DFT results

With r²SCAN+U, we obtain for Cr$_2$Ti$_3$V(PO$_4$)$_6$ (space group P1, no. 1) a site-projected magnetic moment of V of -1.52 μB.
Calculations on Nb$_2$Ni$_9$Au (space group P4/mmm, no. 123) with r²SCAN yield a G-modulus of 93.9 GPa, a Young modulus of 246 GPa, a Poisson's ratio ν of 0.31, a mass density of 10.4 g/cm^3, a bulk modulus of 217 GPa and a universal anisotropy index A^U of 0.37.
Calculations on CaCu$_5$Ga$_2$ (space group Immm, no. 71) with r²SCAN yield a Re(ε) at 633 nm of -18 and an absorptive part ε$_2$ of the complex permittivity for 633 nm light of 8.2.
With HISS, we obtain for VSn$_4$Te$_{10}$ (space group P-3m1, no. 164) (-1% [11-20] uniaxial strain) a computed E$_{gap}$ of 0.00 eV.
With r²SCAN with HSE06 band edges, we obtain for oxygen on the fluorine site in zinc hexafluorostannate (space group R-3, no. 148) (in the growth limit that most favours this defect) a defect formation energy with E$_F$ halfway between the VBM and CBM of 1.96 eV.
With r²SCAN, we obtain for Li$_6$MgBr$_2$Cl$_6$ (space group Fm-3m, no. 225) a formation energy relative to the convex hull of 12 meV per atom, a cohesive energy (E$_{coh}$) of 3.43 eV per atom and a mass density of 2.52 g/cm^3.
With HSE06 + spin-orbit coupling, we obtain for conduction-band electrons in LaCuW$_2$O$_8$ (space group P-1, no. 2) a Seebeck coefficient at 900 K and a carrier concentration of 1e+18 cm⁻³ of -739 uV/K, a Seebeck coefficient at 900 K and a carrier concentration of 1e+19 cm⁻³ of -541 uV/K, a Seebeck coefficient at 900 K and a carrier concentration of 1e+20 cm⁻³ of -343 uV/K and a Seebeck coefficient at 900 K and a carrier concentration of 1e+21 cm⁻³ of -150 uV/K.
Calculations on Ag$_2$GeTe$_2$Se (space group Cmc2$_1$, no. 36) with r²SCAN+rVV10 yield an energy offset between the first and second valence bands of 0.15 eV.
With r²SCAN+D3(BJ), we obtain for hexagonal Sb2Te (space group P-3m1) a lowest zone-centre optic mode frequency (negative when imaginary) of 24.15 cm^-1.
With r²SCAN+rVV10, we obtain for CH$_8$N$_4$O$_4$S (space group P-1, no. 2) a hydrostatic pressure coefficient of the energy gap of 24.9 meV/GPa, a computed change in band gap per unit volumetric strain of -0.41 eV and a bulk modulus of 16.4 GPa.
Calculations on NaPbYCl6 (space group P-31c) with r²SCAN+rVV10 shifted to the HSE06 gap yield a direct optical absorption onset E$_{onset}$ at 1 μm⁻¹ of 5.20 eV, a computed offset of the absorption onset above the band gap of 0.27 eV, a direct optical absorption onset E$_{onset}$ at 10 μm⁻¹ of 5.36 eV, a direct optical absorption coefficient α at λ = 589 nm of 0.00 per μm and an ideal PCE at 0.5 μm absorber thickness (direct transitions only) of 0.0 %.
Calculations on CaZnAl (space group R-3m, no. 166) with r²SCAN yield a Re(ε) at 633 nm of -13 and an absorptive part ε$_2$ of the complex permittivity for 633 nm light of 16.
With r²SCAN, we obtain for La$_4$PTe$_3$ (space group R-3m, no. 166) a mass density of 6.186 g/cm^3, an average nearest-neighbour interatomic distance of 3.146 angstrom, a unit cell dimension a of 4.457 angstrom, a c lattice constant of 45.37 angstrom and a smallest separation between any lanthanum atom and another atom of 3.012 angstrom.
With PBEsol, for the best-conducting or the mean polarisation, we obtain for LiY$_3$Te$_4$ (space group I4/mmm, no. 139) (wavelength: 633, thickness: 10) a lowest plasmon energy ħω_p (highest-conductivity or averaged polarization) of 1.41 eV.
Calculations on In3BN4 (space group P-43m) with GGA-PBEsol yield a ν (Hill average) of 0.300, a polycrystalline longitudinal sound velocity of 6.369 km s⁻¹, a S-wave velocity of the polycrystalline material of 3.404 km s⁻¹ and an elastic Debye temperature θ$_D$ of 489.2 K.
With r²SCAN, we obtain for Zn5In2S8 (space group I-4m2) (at 300 K) a κ$_{ph}$ of 9.9 W/m·K, a κ$_L$ (isotopically pure) of 10 W/m·K, a polycrystalline lattice thermal conductivity (100 nm grain size) of 4.1 W/m·K, a lattice thermal diffusivity (D$_{lat}$) of 5.7 mm²/s, a C$_V$ per unit volume of 1.74 MJ/(m³ K) and a heat-capacity-weighted anharmonic linewidth-to-frequency ratio in percent of 1.6.
Calculations on NaIrSe$_2$ (space group P6$_3$/mmc, no. 194) with self-consistent phonons (a learned potential corrected by r²SCAN+rVV10, on DFT's structure as the potential relaxed it when warm) yield a vibrational free energy F$_{vib}$ at T = 300 K (SCPH, r²SCAN-corrected ML potential) of -22.1 meV per atom, a SCPH volume V at T = 300 K with an interatomic potential corrected to the r2SCAN level of 20.85 A^3/atom and a lattice anharmonicity σ at 300 K calculated by SCPH with an r2SCAN+rVV10-corrected machine-learning force field of 0.17.
Calculations on Sr$_2$Cu$_4$SnSb$_3$ (space group P-4m2, no. 115) with r²SCAN yield a K$_0$ of 67 GPa.
Calculations on RbNdW$_2$O$_8$ (space group C2/c, no. 15) with r²SCAN yield a Fröhlich coupling constant α for electrons of 5.09, a polaron binding energy E$_{pol}$ (electron) of 332 meV and an average longitudinal optical (LO) phonon energy of 60 meV.
Calculations on Ca$_2$PtZn$_7$ (space group P-4m2, no. 115) with r²SCAN yield an unscreened free-electron (Drude) plasma energy of 5.78 eV, a smallest principal Drude plasma energy ħω_p of 3.67 eV, a lowest-energy plasmon of 10.81 eV, a quasi-static Q$_{LSPR}$ (−ε$_1$/ε$_2$) at 633 nm of 2.0, a total solar absorptance of an opaque surface of 21 % and a daylight transmission at 10 nm thickness of 38 %.
Calculations on tetragonal AlInAs$_2$(100) [zincblende (110)] deposited on rhombohedral barium titanate (11-20) with r²SCAN+rVV10 yield an ideal work of separation (W$_{sep}$) of 1.56 J/m2, a shortest interfacial contact distance of 1.81 angstrom and a potential step due to the interface dipole of 1.81 eV.
Calculations on Zn$_4$In$_2$As$_3$I$_5$ (space group Amm2, no. 38) with r²SCAN+rVV10 yield a mass density of 5.17 g/cm^3, a decomposition energy ΔE$_d$ (compound minus competing phases) of 15 meV per atom and a cohesive energy (E$_{coh}$) of 2.52 eV per atom.
With r²SCAN+rVV10 with HSE06 band edges, we obtain for H vacancy in C10H10Na2O8S2 (space group P21/c) (site 4e at 0.32 0.24 0.87) a transition level ε(0/-1) measured from the VBM of 3.34 eV and a transition level ε(0/-1) measured down from the CBM of 0.41 eV.
With r²SCAN with HSE06 band edges, we obtain for Nb3In on AlGaN2(000-1) (remark: this method failed its lab check) an n-type Schottky barrier height of 1.73 eV and a p-type Schottky barrier height of 2.45 eV.
With r²SCAN, we obtain for RhPdSi$_2$ (space group Pmc2$_1$, no. 26) an ω$_p$ of 3.93 eV, an rms electron group velocity at E$_F$ of 5.83 ×10⁵ m/s, a λ × ρ$_0$ of 19.8 ×10⁻¹⁶ Ω m², a plasma frequency along the direction where it is lowest of 2.58 eV, a largest principal plasma frequency of 4.86 eV and a ρλ along the most favorable axis of 15.1 ×10⁻¹⁶ Ω m².
Calculations on ScMgRh$_2$ (space group P4/mmm, no. 123) with r²SCAN yield a mean Bader basin volume V$_{Bader}$ of Sc of 9.8 Å³, a mean Bader basin volume V$_{Bader}$ of Mg of 5.3 Å³ and a mean Bader basin volume V$_{Bader}$ of Rh of 23.7 Å³.
With r²SCAN, we obtain for CaPdAgIn (space group F-43m, no. 216) an ε″ (interband, 0.5 eV) of 29, an ε″ (interband, 0.75 eV) of 41, an ε″ (interband, 1 eV) of 23, an ε″ (interband, 1.25 eV) of 17, an ε″ (interband, 1.5 eV) of 17 and an ε″ (interband, 2 eV) of 4.3.
With r²SCAN, we obtain for CrGeO$_4$ (space group I4$_1$md, no. 109) a G-modulus of 138 GPa and a Young modulus of 352 GPa.
Calculations on barium fluorogermanate (space group R-3, no. 148) with r²SCAN yield a mean atomic volume of 13.6 A^3/atom. Experimentally, BaGeF6 (R-3m) has a volume of 13.63 Å³/atom (diffraction).
With WC, we obtain for Mg$_5$Sc$_4$ (space group I4/mmm, no. 139) a formation energy per atom of -0.03 eV per atom.
Calculations on ScTeS (space group Cmcm, no. 63) with PBEsol + spin-orbit coupling yield a relative increase in electrical resistivity with temperature at 300 K of 0.37 % per K, an electrical resistivity at 77 K of 3.7 μΩ·cm, a 8 nm wire resistivity at 300 K along the best of three axes of 11 μΩ·cm, a 300 K current-weighted mean free path of conduction electrons of 8.8 nm, a Drude relaxation time at 300 K of 13 fs and an electronic thermal conductivity κ$_e$ at 300 K estimated using the Wiedemann-Franz law of 31 W/m·K.
Calculations on Eu on Sm's site in SmBO3 (space group P-1) (site 2i at 0.44 0.22 0.81) with r²SCAN with HSE06 band edges yield a ZPL for capture of a valence-band hole (initial charge state -1) of 3.95 eV, a relaxation energy E$_{rel}$ (hole capture, initial charge -1) of 0.87 eV, a mean phonon energy E$_{ph}$ for capture of a hole by the -1 charge state of 70 meV, a lower limit on the Huang–Rhys factor for hole capture by a center of charge -1 of 12.5, a classical hole capture barrier (q = -1) of 2.70 eV and a luminescence peak if a centre of charge -1 captures a hole radiatively of 3.07 eV.